Task: estimate the PBEsol result for rhombohedral Mn2SbBi in No. 166 (remark: without LO-TO splitting).
Answer: maximum zone-center phonon frequency (no LO-TO splitting) 190 cm⁻¹

Task: estimate the r²SCAN result for hexagonal AgAlO2 in No. 194 (remark: without LO-TO splitting).
Answer: maximum zone-center phonon frequency (no LO-TO splitting) 807 cm⁻¹
When AgAlO2 (3-layer polytype, R-3m) is measured, the highest zone-centre phonon is 711 cm⁻¹ (powder, Raman).

Task: estimate the HSE06 result for monoclinic Sr2CaPbTe4 in No. 10 (+1.5% uniaxial strain along [001]) (remark: without LO-TO splitting).
Answer: maximum zone-center phonon frequency (no LO-TO splitting) 174 cm⁻¹

Q: What does r2SCAN+rVV10 give for trigonal TlLaSnBr6 in No. 163 (remark: has imaginary modes; without LO-TO splitting)?
A: The maximum zone-center phonon frequency (no LO-TO splitting) is 187 cm⁻¹.

Task: estimate the r²SCAN result for InGa3P3As in Amm2 (remark: without LO-TO splitting).
Answer: maximum zone-center phonon frequency (no LO-TO splitting) 364 cm⁻¹

Task: estimate the PBEsol result for tetragonal Cs2IrFCl5 in No. 107 (remark: without LO-TO splitting).
Answer: maximum zone-center phonon frequency (no LO-TO splitting) 514 cm⁻¹

Q: What does r2SCAN+rVV10 give for monoclinic Cu2In2Te3S in No. 5 (remark: without LO-TO splitting)?
A: The maximum zone-center phonon frequency (no LO-TO splitting) is 285 cm⁻¹.

Q: What does r²SCAN give for orthorhombic MnScInS4 in No. 74 (remark: without LO-TO splitting)?
A: The maximum zone-center phonon frequency (no LO-TO splitting) is 362 cm⁻¹.